First-principles data

* ZrAu3 (Pmmn), +1.5% biaxial strain in the (010) plane: MACE-MPA-0 (machine-learned potential) volume 18.8 Å³/atom
* monoclinic Hg2Ge2Sb3As (C2, monoclinic): DFT (PBEsol) lowest optical phonon at the zone centre (negative if imaginary) 18.28 cm⁻¹
* cubic Na3OCl (Pm-3m, cubic): DFT (r2SCAN) energy above hull 7 meV/atom, cohesive energy 3.12 eV/atom, density 2.24 g/cm³
* tetragonal Pd2USi2 (I4/mmm, tetragonal): DFT (r2SCAN) volume 17.2 Å³/atom; vs experiment: volume 17.67 Å³/atom (diffraction)
* trigonal Tm2O2S (P-3m1, trigonal): DFT (r2SCAN) hole mass (in the ab plane) 0.72 m_e, hole mass (along c) 6.3 m_e
* diamond cubic Si (Fd-3m, cubic), bismuth–gallium complex (BiSi–GaSi): DFT (r2SCAN) binding energy (positive if they attract) (Bi_Si(+1) + Ga_Si(-1) → Bi_Si–Ga_Si(0)) 0.65 eV
* β-Ga2O3 (C2/m, monoclinic), carbon interstitial defect (C(i)): r2SCAN with HSE06 band edges (remark: further charges may be stable) zero phonon line (hole capture at charge 0) 2.86 eV, relaxation energy (hole capture at charge 0) 1.10 eV, mean phonon energy (hole capture at charge 0) 91 meV, lower bound on the Huang Rhys factor (hole capture at charge 0) 12.1, classical barrier to nonradiative capture (hole capture at charge 0) 0.70 eV, emission peak if radiative (hole capture at charge 0) 1.75 eV
* monoclinic ZrSSe (P2_1/m, monoclinic), biaxial ε∥ = +0.75%, (100) plane: optPBE-vdW (remark: without LO-TO splitting) top optical phonon 299 cm-1
* trigonal TaPaBaO6 (P-31c, trigonal): DFT (r2SCAN) field gradient Vzz (Ba) -2.58 ×10²¹ V/m², field gradient's asymmetry (Ba) 0.00, quadrupole coupling size (Ba) 14.7 MHz, highest NQR line (Ba) 7.36 MHz, field gradient Vzz (Pa) 41.2 ×10²¹ V/m², field gradient's asymmetry (Pa) 0.00
* orthorhombic SnTlCl3 (Cmcm, orthorhombic): hybrid DFT (HSE06) calculated least direct gap 2.90 eV, calculated band gap with spin-orbit coupling 2.48 eV, calculated least direct gap with spin-orbit coupling 2.79 eV
* monoclinic Bi2La4AsSe (P2/m, monoclinic): r2SCAN+rVV10 resistivity times mean free path along worst axis 34.4 ×10⁻¹⁶ Ω m²
* tetragonal Ga2Ir2Mg (P4/mbm, tetragonal), at 6 gigapascals: optB88-vdW volume 15.0 Å³/atom
* Suzuki-type CdNa6Cl8, magnesium on the sodium site (MgNa), at the defect's most favorable μ limit: r2SCAN with HSE06 band edges (remark: further charges may be stable) formation energy with Fermi level at valence band top (charge +1) -2.94 eV, formation energy with Fermi level at valence band top (charge 0) 1.08 eV, formation energy with Fermi level at valence band top (charge -1) 6.71 eV
* tetragonal Cu4KS3 (P4/mmm, tetragonal): DFT (r2SCAN) resistivity rise at 300 K 0.35 % per K, resistivity at 77 K 15 μΩ cm, resistivity of 8nm wire along best of three axes at 300 K 81 μΩ cm, current weighted mean free path at 300 K 4.0 nm, Drude lifetime at 300 K 13 fs, electronic thermal conductivity by Wiedemann Franz at 300 K 9.4 W/(m K)
* A-site-ordered perovskite Sn4Cu3SrO12, O 1s photoelectron line, reference: IrO2, in space group 136: DFT (r2SCAN) binding energy from the valence band top 528.87 eV, binding energy shift -1.13 eV, initial state part of the shift -2.47 eV, screening part of the shift 1.33 eV
* monoclinic Ni2Y3Ge4 (C2/m, monoclinic): DFT (r2SCAN) elastic constant (C44) 54.9 GPa, elastic constant (C55) 49.8 GPa, elastic constant (C66) 82.9 GPa, elastic constant (C15) 2.1 GPa, elastic constant (C25) 9.1 GPa, elastic constant (C35) -12.8 GPa